{"compound": "zircon ErVO₄", "method": "RPBE", "bulk modulus [GPa]": 120, "lab value": "bulk modulus = 136 GPa (from Brillouin-scattering elastic constants)"}
{"compound": "trigonal PtRu₂O₆", "space_group": "P3̄m1", "method": "r2SCAN meta-GGA", "net magnetic moment [μB/atom]": 0.00}
{"compound": "RaMnS3", "space_group": "P63/mmc", "method": "r2SCAN meta-GGA", "field gradient Vzz (Ra) [×10²¹ V/m²]": 20.3, "field gradient's asymmetry (Ra)": 0.00, "field gradient Vzz (Mn) [×10²¹ V/m²]": -0.94, "field gradient's asymmetry (Mn)": 0.01, "quadrupole coupling size (Mn) [MHz]": 7.50, "highest NQR line (Mn) [MHz]": 2.25}
{"compound": "chalcopyrite LiGaTe₂", "space_group": "I4̄2d", "method": "HSE06 hybrid DFT", "lattice thermal conductivity in its best direction at 300 K by the Boltzmann equation in HSE06 [W/(m K)]": 8.44, "rise in the lattice thermal conductivity in HSE06 at 300 K with one isotope of each element [%]": 3.3}